Computed values

We ran r2SCAN on TiW2 in #69 and found that its density of states at the Fermi energy is 0.84 per eV per atom. We ran r²SCAN+rVV10 on Sb3O4F in Cc and found that its band-gap shift per unit pressure is -51.5 meV/GPa, its calculated change in band gap per unit volumetric strain is 1.33 eV, its calculated direct-gap volume deformation potential a_V is 0.87 eV and its bulk modulus under hydrostatic loading is 25.9 GPa. We ran evGW0@r²SCAN on MgHg3S4 in #160 and found that its calculated band gap is 0.82 eV. We ran r²SCAN with independent particles and HSE06's gap, where absorption reaches 1 per μm on Mg3As2I12 in #177 and found that its photon energy at which the absorption coefficient reaches 1 μm⁻¹ is 3.65 eV. When Na2BrI in R-3m (P2/m order with 50% unlike pairs) is calculated with WC (remark: doubtful: it includes the strain energy of another functional's geometry), the energy per atom referenced to the R-3m atomic arrangement is 0.005 meV atom⁻¹. We ran PET-MAD-S 1.6 (machine-learned potential) on Hf6CuAg5 in #35 and found that its formation enthalpy is -0.10 eV per atom. When C7H8O2 in #14 is calculated with r²SCAN+rVV10, the hole effective mass at 4° from the a axis is 2.2 mₑ, the hole effective mass along b is 2.7 mₑ and the hole effective mass at 4 degrees from the direction perpendicular to the ab plane is 15 mₑ. We ran r²SCAN+rVV10 on Na2SrCeCl8 in #10 and found that its formation enthalpy is -2.35 eV per atom. We ran PBEsol+SOC on cubic Heusler Mn3Ge (remark: doubtful) and found that its average DOS within approximately ±0.2 eV of the Fermi level is 0.731 states/eV per atom, its largest local spin magnetic moment μ_spin is 2.569 Bohr magnetons and its maximum absolute m_orb over all atomic sites is 0.020 Bohr magnetons. As measured, Mn3Ge (P63/mmc) has an ordered moment of 2.2 μB (for Mn, give or take 0.1, at 10 K, by polarised neutron diffraction, on a single crystal). When a nanosheet of Bi5SbS3Te6 in #8 (2 monolayers) is calculated with PET-OMAD-S+D3(BJ) (machine-learned potential), the cleaving energy is 0.64 J m⁻². When Nb6PtAl in Pm-3 is calculated with r2SCAN, the number of electrons in occupied 4d states per Nb atom is 4.3, the band center ε_4d − E_F of occupied Nb states is -2.15 eV, the number of electrons in occupied 5d states per Pt atom is 8.7, the band center ε_5d − E_F of occupied Pt states is -4.47 eV, the number of electrons in occupied 3p states per Al atom is 2.2 and the band center ε_3p − E_F of occupied Al states is -2.78 eV. We ran r²SCAN+rVV10 on Na2YSbSe4 in P2/m and found that its mean net atomic charge of Na from Bader analysis is 0.86 e, its mean net atomic charge of Y from Bader analysis is 1.96 e, its mean net atomic charge of Sb from Bader analysis is 1.10 e and its mean net atomic charge of Se from Bader analysis is -1.19 e.